First-principles data

Formula & Symmetry & Case & measured & Method & Remark & Result \\
\hline
Fm-3m TiN(100) on Fm-3m SrO(100) & - & - & - & r²SCAN+rVV10 & this method failed a lab check: work of separation & work per unit area to separate the interface into two free surfaces 0.752 J/m2 \\
C15 ScNi$_{2}$(111)/tetragonal LaCuOSe(101) stack & - & - & - & r²SCAN+rVV10 & - & d$_{min}$ (film–substrate) 1.96 angstrom; interfacial dipole 0.53 eV \\
triclinic Ce$_{6}$NiBr$_{10}$ & P-1, #2 & - & - & r²SCAN+rVV10 & - & ΔE$_{hull}$ 40 meV/atom; cohesive energy per atom 4.44 eV atom⁻¹; crystallographic density D$_{x}$ 4.89 g cm⁻³ \\
ThCr2Si2-type LaCo$_{2}$Si$_{2}$ & I4/mmm, #139 & - & - & PBEsol+DMFT & - & maximum long-time d-shell magnetic moment in the paramagnetic phase 0.185 μB; instantaneous d-shell moment (maximum over sites) 1.393 μB; quasiparticle mass enhancement 1/Z 1.271 \\
monoclinic NaLiMoF$_{6}$ & C2/c, #15 & - & - & DFT-HSE06 & - & computed minimum direct energy gap 2.35 eV \\
orthorhombic Fe$_{3}$Ni$_{2}$Pd$_{3}$ & Pmmm, #47 & - & - & DFT-r2SCAN & - & density of states at the Fermi level 0.54 per eV per atom \\
monoclinic C$_{12}$H$_{11}$ClN$_{2}$O & P2$_{1}$, #4 & - & - & r²SCAN+rVV10 & - & m$_{n}$* at 3° to the bc-plane normal 16 m0; electron effective mass along the b axis 43 m0 \\
rhombohedral perovskite KNbO$_{3}$ & - & - & KNbO3 (P4mm): volume = 12.98 Å³/atom (diffraction) & DFT-HSE06 & - & mean atomic volume 13.0 Å³/atom \\
orthorhombic CaSc$_{2}$O$_{4}$ & Pnma, #62 & (100) slab, Ca termination above O & - & DFT-r2SCAN & - & surface formation energy 1.33 J/m2 \\
orthorhombic PrRhGe & Pnma, #62 & - & - & DFT-r2SCAN & - & average Pr Bader charge 1.47 e; average Rh Bader charge -1.00 e; average Ge Bader charge -0.47 e \\
MgTiCu4Zn2 & P4/mmm & - & - & DFT-r2SCAN & - & ε$_{1}$ at 633 nm 0.40; imaginary dielectric function ε$_{2}$(633 nm) 15 \\
monoclinic C$_{12}$H$_{14}$CaN$_{4}$O$_{8}$ & C2/c, #15 & - & - & r²SCAN+rVV10 & - & effective mass of electrons at an angle of 5° to the crystallographic a axis 17 m0; electron effective mass along the b axis 36 m0; electron effective mass in a direction tilted 5 degrees from the perpendicular to the ab plane 49 m0 \\
trigonal Pt$_{7}$Ni$_{2}$ & P-31m, #162 & at 7.5 GPa & - & vdW-DF-cx & - & N(E) within ~0.2 eV of E$_{F}$ 1.607 states/eV per atom; spin polarisation near the Fermi level -38.06 %; highest spin moment of any atom 0.825 μB \\
orthorhombic RbDyMgTe$_{3}$ & Cmcm, #63 & - & - & DFT-HSE06 & 4f levels left out & computed minimum direct energy gap 2.44 eV; computed energy gap including spin-orbit interaction 2.09 eV; computed E$_{g}$^dir (with SOC) 2.19 eV \\
monoclinic Cd$_{2}$P$_{6}$O$_{17}$ & P2$_{1}$/c, #14 & sulfur incorporated on the oxygen sublattice, site 4e at 0.45 0.64 0.58 & - & DFT-HSE06 & By its imaginary polar vibration the perfect crystal would distort at 0 K, and these numbers are for the undistorted form & (2+/0) defect level above the top of the valence band 1.36 eV; (2+/0) defect level below the bottom of the conduction band 5.09 eV \\
orthorhombic TaPtS$_{5}$ & Cmcm, #63 & - & - & r²SCAN+rVV10 & - & mean imaginary dielectric constant ε₂ due to interband transitions at wavelengths of 800 to 2500 nm 15 \\
PrC6N9 & Cmcm & - & - & DFT-r2SCAN & - & C44 6.3 GPa; C55 20.1 GPa; C66 15.9 GPa \\
tetragonal Cu$_{9}$SbAs$_{2}$S$_{12}$ & I-42m, #121 & - & - & DFT-r2SCAN & - & ratio of bulk modulus to shear modulus 2.38; longitudinal sound velocity 5.22 km s⁻¹; transverse acoustic velocity 2.71 km s⁻¹; Debye sound velocity v$_{D}$ 3.03 km s⁻¹; T$_{D}$ 341 K; glass limit of κ$_{lat}$ 0.84 W m⁻¹ K⁻¹ \\
monoclinic Rb$_{2}$BaMgF$_{6}$ & P2$_{1}$/c, #14 & - & - & DFT-r2SCAN & - & ΔE$_{hull}$ 70 meV/atom; cohesive energy per atom 4.59 eV atom⁻¹; crystallographic density D$_{x}$ 4.14 g cm⁻³ \\
hexagonal LaZn$_{2}$Al$_{3}$ & P6/mmm, #191 & - & - & DFT-r2SCAN & - & average Bader volume of La 23.4 Å^3; average Bader volume of Zn 20.6 Å^3; average Bader volume of Al 16.5 Å^3 \\
Ca3Ni2V3O12 & I-42d & - & - & r²SCAN+U & - & magnetic moment 0.15 Bohr magnetons per atom \\
BaScGeF & P4/nmm & +2% biaxial strain in the (110) plane, other dimensions held & - & DFT-PBEsol & - & computed VBM–CBM gap 0.58 eV \\
cubic CdZn$_{7}$Se$_{8}$ & F-43m, #216 & - & - & r²SCAN with HSE06 band edges & - & p-type limit of E$_{F}$ − E$_{V}$ -0.32 eV; depth of the n-type pinning level below E$_{C}$ -0.16 eV \\
tetragonal NaMnP & P4/nmm, #129 & at 300 K & - & DFT-r2SCAN & - & median speed of the phonons responsible for heat conduction along the easiest heat-flow direction 2.4 km s⁻¹; median phonon lifetime (heat-carrying modes, κ$_{max}$ direction) 8.6 ps \\